Computed values

When triclinic C20H32Ag2N6O6P2 [P-1] is calculated with r²SCAN+rVV10, the occupation n_2p per O atom is 4.9, the occupied O 2p band centre relative to the VBM is -3.85 eV, the occupation n_2p per N atom is 3.4, the occupied N 2p band centre relative to the VBM is -4.57 eV, the occupation n_1s per H atom is 0.6 and the occupied H 1s band centre relative to the VBM is -6.19 eV. Measurements on ZnMoO4 (P2/c) find a highest zone-centre phonon of 878 cm⁻¹ (powder, FT-Raman). We ran r²SCAN+rVV10 on ZnMoO4 [C2/c] (remark: without LO-TO splitting) and found that its maximum zone-center phonon frequency (no LO-TO splitting) is 903 cm-1. We ran DFT-HSE06 on cubic Ba4N2S [Fd-3m] and found that its mean atomic volume is 31.1 Å³/atom. We ran r²SCAN+DMFT at 600 K with a fixed double counting, paramagnetic on trigonal AuCu4Ni2Pd5 [P-3m1] and found that its paramagnetic DMFT band gap is 0.0 eV. We ran G₀W₀@HSE06 on rhombohedral PbNiO3 (lead nickelate) [R-3] (start: HSE06) and found that its QP energy gap E_g from HSE06-based G0W0 is 1.61 eV, its minimum direct quasiparticle gap within a single spin channel (G_0W_0, HSE06 starting point) is 1.61 eV, its CBM exchange splitting (G0W0, HSE06 starting point) is 0.00 eV and its splitting between majority- and minority-spin valence band edges in HSE06-based G0W0 is 0.00 eV. When KNaIrF6 [P312] is calculated with DFT-r2SCAN, the spontaneous magnetization is 0.076 T. We ran r²SCAN+rVV10 with HSE06 band edges on Hg2As3Br [C2/c] and found that its n-type Fermi-level limit below the conduction band edge is 0.02 eV. When electrons in AgBi3O2(PO4)2 [P1] is calculated with r²SCAN with spin–orbit coupling, the thermopower at room temperature for a doping level of 1e+18 cm⁻³ is -606 μV K⁻¹, the thermopower at room temperature for a doping level of 1e+19 cm⁻³ is -408 μV K⁻¹, the thermopower at room temperature for a doping level of 1e+20 cm⁻³ is -218 μV K⁻¹ and the thermopower at room temperature for a doping level of 1e+21 cm⁻³ is -67 μV K⁻¹.